Ba₃NiO₄ (R3̄) was studied in r²SCAN+U, where its density at 300 K equals 5.89 g/cm³, its static bulk modulus equals 76 GPa, its bulk modulus at 0 K equals 74 GPa, its bulk modulus at 300 K equals 70 GPa, its heat capacity at constant pressure at 300 K equals 183.2 J/(mol K) and its specific heat at 300 K equals 0.343 J/(g K).

Within DFT (r2SCAN), hexagonal Pd₂Si is found to have a density at 300 K of 9.32 g/cm³, a static bulk modulus of 188 GPa, a bulk modulus at 0 K of 185 GPa, a bulk modulus at 300 K of 178 GPa, a heat capacity at constant pressure at 300 K of 72.0 J/(mol K) and a specific heat at 300 K of 0.299 J/(g K). Experiment gives Pd2Si (P-62m) a density of 9.589 g/cm³ (Fe2P type, X-ray density).

BaSF (C2/m) was studied in DFT (r2SCAN), where its density at 300 K equals 4.49 g/cm³, its static bulk modulus equals 47 GPa, its bulk modulus at 0 K equals 46 GPa, its bulk modulus at 300 K equals 43 GPa, its heat capacity at constant pressure at 300 K equals 71.4 J/(mol K) and its specific heat at 300 K equals 0.379 J/(g K).

Ba₄Al₅ (P6₃/mmc) was studied in DFT (r2SCAN), where its density at 300 K equals 3.87 g/cm³, its static bulk modulus equals 29 GPa, its bulk modulus at 0 K equals 29 GPa, its bulk modulus at 300 K equals 27 GPa, its heat capacity at constant pressure at 300 K equals 220.5 J/(mol K) and its specific heat at 300 K equals 0.322 J/(g K). In experiments on it, the density is 3.88 g/cm³ (single crystal, measured density).

Within DFT (r2SCAN), GaF₃ (R3̄c) is found to have a density at 300 K of 4.46 g/cm³, a static bulk modulus of 37 GPa, a bulk modulus at 0 K of 34 GPa, a bulk modulus at 300 K of 32 GPa, a heat capacity at constant pressure at 300 K of 82.0 J/(mol K) and a specific heat at 300 K of 0.647 J/(g K). Measurements on it find a density of 4.47 g/cm³ (trigonal, heated in F2 at 630 C), a bulk modulus of 28 GPa (powder, angle-dispersive X-ray diffraction up to 10 GPa) and a heat capacity of 89.01 J/(mol K) (298 K).

SrAgAs (P63/mmc) was studied in DFT (r2SCAN), where its density at 300 K equals 5.92 g/cm³, its static bulk modulus equals 52 GPa, its bulk modulus at 0 K equals 51 GPa, its bulk modulus at 300 K equals 49 GPa, its heat capacity at constant pressure at 300 K equals 74.4 J/(mol K) and its specific heat at 300 K equals 0.275 J/(g K).

Within r²SCAN+rVV10, Bi₂MnTe₄ (R3̄m) is found to have a density at 300 K of 7.20 g/cm³, a static bulk modulus of 31 GPa, a bulk modulus at 0 K of 30 GPa, a bulk modulus at 300 K of 26 GPa, a heat capacity at constant pressure at 300 K of 174.3 J/(mol K) and a specific heat at 300 K of 0.177 J/(g K).

Ag₃O (P3̄1m) was studied in DFT (r2SCAN), where its density at 300 K equals 9.10 g/cm³, its static bulk modulus equals 111 GPa, its bulk modulus at 0 K equals 108 GPa, its bulk modulus at 300 K equals 102 GPa, its heat capacity at constant pressure at 300 K equals 96.8 J/(mol K) and its specific heat at 300 K equals 0.286 J/(g K).

Within r²SCAN+rVV10, VTe₂ (C2/m) is found to have a density at 300 K of 6.45 g/cm³, a static bulk modulus of 32 GPa, a bulk modulus at 0 K of 31 GPa, a bulk modulus at 300 K of 30 GPa, a heat capacity at constant pressure at 300 K of 74.1 J/(mol K) and a specific heat at 300 K of 0.242 J/(g K). Measurements on it find a heat capacity of 74.37 J/(mol K) (298.15 K, calorimetry).

BaV₄O₉ (P2/c) was studied in r²SCAN+U, where its density at 300 K equals 4.72 g/cm³, its static bulk modulus equals 78 GPa, its bulk modulus at 0 K equals 75 GPa, its bulk modulus at 300 K equals 71 GPa, its heat capacity at constant pressure at 300 K equals 263 J/(mol K) and its specific heat at 300 K equals 0.542 J/(g K).

Within DFT (r2SCAN), CaFe2O4-type BaLa₂O₄ is found to have a density at 300 K of 6.26 g/cm³, a static bulk modulus of 82 GPa, a bulk modulus at 0 K of 83 GPa, a bulk modulus at 300 K of 83 GPa, a heat capacity at constant pressure at 300 K of 158.2 J/(mol K) and a specific heat at 300 K of 0.331 J/(g K).

gamma-TeO2 (P212121) was studied in DFT (r2SCAN), where its density at 300 K equals 5.47 g/cm³, its static bulk modulus equals 28 GPa, its bulk modulus at 0 K equals 26 GPa, its bulk modulus at 300 K equals 24 GPa, its heat capacity at constant pressure at 300 K equals 59.4 J/(mol K) and its specific heat at 300 K equals 0.372 J/(g K). Experimentally, TeO2 (P41212) has a heat capacity of 16 cal/(mol K) (298 K). Experimentally, TeO2 (tetragonal, P41212) has a density of 5.99 g/cm³ (298 K, X-ray density) and a bulk modulus of 43.22 GPa (298 K, isothermal, Hill average from single-crystal constants, ultrasonic pulse).

Within DFT (r2SCAN), LaZnSn (P6₃/mmc) is found to have a density at 300 K of 6.72 g/cm³, a static bulk modulus of 62 GPa, a bulk modulus at 0 K of 61 GPa, a bulk modulus at 300 K of 60 GPa, a heat capacity at constant pressure at 300 K of 74.1 J/(mol K) and a specific heat at 300 K of 0.230 J/(g K).

Within DFT (r2SCAN), La2SnO2S3 (Pnma) is found to have a density at 300 K of 5.17 g/cm³, a static bulk modulus of 68 GPa, a bulk modulus at 0 K of 67 GPa, a bulk modulus at 300 K of 65 GPa, a heat capacity at constant pressure at 300 K of 180.8 J/(mol K) and a specific heat at 300 K of 0.344 J/(g K). In experiments on La2SnO2S3 (orthorhombic), the density is 5.37 g/cm³ (single crystal, calculated from lattice parameters).

orthorhombic SrCuO₂ was studied in DFT (r2SCAN), where its density at 300 K equals 5.26 g/cm³, its static bulk modulus equals 92 GPa, its bulk modulus at 0 K equals 89 GPa, its bulk modulus at 300 K equals 87 GPa, its heat capacity at constant pressure at 300 K equals 85.2 J/(mol K) and its specific heat at 300 K equals 0.466 J/(g K). As measured, it has a density of 5.32 g/cm³ (single crystal, X-ray density).

Within DFT (r2SCAN), Ag₂AlBSe₄ (I4̄) is found to have a density at 300 K of 5.36 g/cm³, a static bulk modulus of 68 GPa, a bulk modulus at 0 K of 67 GPa, a bulk modulus at 300 K of 65 GPa, a heat capacity at constant pressure at 300 K of 180.0 J/(mol K) and a specific heat at 300 K of 0.317 J/(g K).